{"compound": "HfZrO4", "space_group": "Pc", "system": "Y-Al pair (Y_Zr–Al_Zr), ordered arrangement of the alloy atoms", "method": "r2SCAN", "binding energy (positive if they attract) (Al_Zr(0) + Y_Zr(0) → Al_Zr–Y_Zr(0)) [eV]": 0.76, "binding energy (positive if they attract) (Al_Zr(-1) + Y_Zr(-1) → Al_Zr–Y_Zr(-2)) [eV]": -0.03}
{"compound": "Sr2Zn4AlGe3", "space_group": "P-4m2", "method": "r2SCAN", "mean Bader charge (Sr) [e]": 1.37, "mean Bader charge (Zn) [e]": -0.16, "mean Bader charge (Al) [e]": 0.57, "mean Bader charge (Ge) [e]": -0.90}
{"compound": "tetragonal double perovskite Cs2AgAuCl6", "method": "PBEsol", "electron effective mass [m_e]": 0.27}
{"compound": "BiGa2OF7", "space_group": "Imm2", "method": "r2SCAN", "refractive indices for light polarised (along a)": 1.584, "refractive indices for light polarised (along b)": 1.629, "refractive indices for light polarised (along c)": 1.622}
{"compound": "BaAg7Al", "space_group": "Imm2", "method": "r2SCAN", "magnetic moment [μB/atom]": 0.00}
{"compound": "AgCuAu2Sn2", "space_group": "Immm", "system": "uniaxially strained by +2% along [100]", "method": "PET-OMat-S (machine-learned potential)", "energy relative to the unstrained cell [meV/atom]": 1.101, "uniaxial stress, positive in tension [GPa]": 0.802}
{"compound": "Y6Ir2Ge", "space_group": "Immm", "method": "r2SCAN", "mean interband ε2 from 800 to 2500 nm": 35}
{"compound": "Pd2B", "space_group": "Pnnm", "method": "r2SCAN", "thermal pressure at 300 K (a) [MPa/K]": 5.4, "thermal pressure at 300 K (b) [MPa/K]": 5.3, "thermal pressure at 300 K (c) [MPa/K]": 4.5}
{"compound": "NaUP3O11", "space_group": "P2_1/c", "system": "(010) surface plane, Na (out of NaO) termination above O (out of NaO), 2 O, O, O, P, PO, O, U, PO, 2 O, O, O, 2 O, PO, U, O, PO, P, O, O, 2 O, NaO, NaO and 2 O", "method": "r2SCAN", "filled surface states above valence top [eV]": 0.24, "empty surface states below conduction bottom [eV]": 0.33, "tensile surface stress averaged over directions [N/m]": 0.0}
{"compound": "Er2RhSi3", "space_group": "P63/mmc", "method": "r2SCAN", "unscreened plasma energy of free electrons [eV]": 2.92, "least unscreened plasma energy over polarisations [eV]": 2.84, "lowest plasmon [eV]": 16.74, "sunlight absorbed by an opaque piece [%]": 48, "daylight through a 10 nm film [%]": 24, "width of hyperbolic range [eV]": 0.00}
{"compound": "KSr2GaO4", "space_group": "Cmcm", "method": "r2SCAN", "electron density of states mass [m_e]": 0.44, "effective density of conduction states at 300 K [per cm³]": 7.2e+18, "distance to the next conduction band [eV]": 0.80, "hole mass [m_e]": 5.4, "hole density of states mass [m_e]": 8.4, "effective density of valence states at 300 K [per cm³]": 6.2e+20}
{"compound": "C12H4I4O2S4", "space_group": "P-1", "system": "+1% (100) biaxial strain", "method": "rVV10", "volume [Å³/atom]": 16.9, "experiment": "unstrained C12H4I4O2S4 (P-1): volume = 17.76 Å³/atom (300 K, diffraction)"}
{"compound": "F-43m TiCoSb(110) on I4mm BaSrTi2O6(100) [perovskite (110)]", "method": "r2SCAN+rVV10", "work of separation [J/m²]": 1.98, "shortest distance across [Å]": 1.88, "interface dipole [eV]": 0.75}
{"compound": "Tl2PbMnCl8", "space_group": "P2/m", "method": "r2SCAN+U+rVV10", "volume [Å³/atom]": 28.1}
{"compound": "Al3PAsSb", "space_group": "C222", "system": "-3% uniaxial strain along [010]", "method": "PBEsol", "theoretical band gap [eV]": 0.88}
{"compound": "Na2O", "space_group": "Fd-3m", "method": "PET-OMAD-S (machine-learned potential)", "volume [Å³/atom]": 40.9, "experiment": "Na2O (Fm-3m): volume = 14.25 Å³/atom (diffraction)"}
{"compound": "RbTbSe2", "space_group": "R-3m", "method": "r2SCAN+rVV10", "electrons per atom (filled shells, Rb 4p)": 6.0, "band centre from the valence band top (filled shells, Rb 4p) [eV]": -10.49, "electrons per atom (filled shells, Tb 5d)": 1.8, "electrons per atom (filled shells, Se 4p)": 4.9, "band centre from the valence band top (filled shells, Se 4p) [eV]": -1.53}
{"compound": "RbLiCoO3", "space_group": "Cmcm", "method": "r2SCAN+U shifted to the HSE06 gap", "refractive index at long wavelengths": 2.20, "electronic permittivity": 4.84, "refractive index at 589 nm": 2.55, "birefringence at long wavelengths": 0.251, "birefringence at 589 nm": 0.504, "onset of direct absorption at 1 per μm [eV]": 2.20}
{"compound": "Nb(AsF6)F4", "space_group": "P-1", "method": "r2SCAN+rVV10 shifted to the HSE06 gap", "refractive index at long wavelengths": 1.50, "electronic permittivity": 2.25, "refractive index at 589 nm": 1.51, "birefringence at long wavelengths": 0.038, "birefringence at 589 nm": 0.040, "Abbe number": 66}
{"compound": "Ca2Au5Ga4", "space_group": "Fmmm", "method": "r2SCAN", "reflectance (450 nm) [%]": 50, "reflectance (550 nm) [%]": 62, "reflectance (633 nm) [%]": 68, "reflectance (650 nm) [%]": 69}
{"compound": "La3MgN", "space_group": "Pm-3m", "system": "(210) surface", "method": "PBEsol", "work function [eV]": 2.65}
{"compound": "CuInTe2(110) [I-42d] covered by AlSb(110) [F-43m], coincidence cell 2", "method": "r2SCAN+rVV10", "work of separation [J/m²]": 0.63, "shortest distance across [Å]": 2.32, "interface dipole [eV]": 0.04}
{"compound": "La2CuAsS5", "space_group": "Cmc21", "method": "r2SCAN", "hole mass (along b) [m_e]": 0.72, "hole mass (along c) [m_e]": 0.79, "hole mass (along a) [m_e]": 0.89}
{"compound": "Ca2Zn2GeSi", "space_group": "P-6m2", "method": "HSE06", "theoretical band gap [eV]": 0.00}